1T-titanium disulphide (P-3m1) by r2SCAN+rVV10 (remark: In frozen waves, with the same functional and other k-points, the mode nearest to the one at 121 cm⁻¹ lies at 139, so that frequency is doubtful) → pressure shift rate of the highest-frequency vibrational mode 4.0 cm-1/GPa, mode Grüneisen parameter of the highest-frequency phonon 0.34, min. Grüneisen γ (modes ≥ 50 cm-1) 0.34, B 32 GPa [experiment: bulk modulus 45.9 GPa (by x-ray diffraction under pressure)]